Within TM, orthorhombic IrTiGe (space group Pnma) is found to have a computed band gap of 0.00 eV. Experimentally, IrTiGe (Pnma) has a band gap of 0 eV (a metal, no gap). Within HSE06, B20 RuGe is found to have a volume of 14.1 Å³/atom. A sheet of ThOI2 (space group R3m) (2 layers) was studied in rVV10, where its cleavage energy equals 0.34 J/m2. monoclinic FeCaP2O7 (space group P21/c) was studied in r²SCAN+U, where its formation energy equals -2.67 eV/atom. Within r2SCAN, hexagonal AlPO4 (space group P-6) is found to have a formation energy of -2.61 eV/atom. Measurements on AlPO4 (phase not stated) find a formation enthalpy of -1733.8 kJ/mol (single crystal, 298 K). Within r²SCANh, La4Ga6O15 (space group Ima2) is found to have an electronic permittivity of 3.68, a lowest optical vibration at Γ of 42 cm⁻¹ and a highest vibration at Γ, with the longitudinal shift of 775 cm⁻¹. tetragonal BiCa2SrN (space group P4/mmm) was studied in r²SCAN and r²SCAN+rVV10, where its electronic permittivity equals 9.88, its ionic permittivity equals 16.9, its refractive index equals 3.14, its birefringence equals 0.184, its reflectance below the gap equals 0.268 and its electronic polarisability equals 22.1 Å³ per formula unit. Within r²SCAN+U, a neutral vacancy on the Mn sublattice (V_{Mn}) in rhombohedral Mn2Ba3O8 (space group R-3m) (Mn-rich chemical potentials) (remark: ends as another defect, in which one O atom has moved into the empty site) is found to have a formation energy of 8.14 eV. monoclinic Cs3P2 (space group C2/c) was studied in r²SCAN+rVV10, where its magnetic moment equals 0.20 μB/atom. Ba2CuZn6Al (space group R-3m) was studied in r2SCAN (remark: metallic, and in good metals electrons carry most of the heat), where its bulk over shear modulus equals 2.07, its longitudinal sound speed equals 3.94 km/s, its transverse sound speed equals 2.14 km/s, its mean sound speed equals 2.38 km/s, its Debye temperature equals 254 K and its minimum lattice thermal conductivity equals 0.59 W/(m K). A sodium-on-scandium substitution in Sc₆WO₁₂ (scandium tungsten oxide) (space group No. 148) (16.7% Na doping) was studied in r2SCAN, where its net spin moment of the cell equals 2 μB and its largest spin moment on one atom equals 0.602 μB. Within r2SCAN, cubic CdAc (space group Pm-3m) is found to have a mean Bader basin volume (Ac) of 31.7 Å³ and a mean Bader basin volume (Cd) of 35.9 Å³.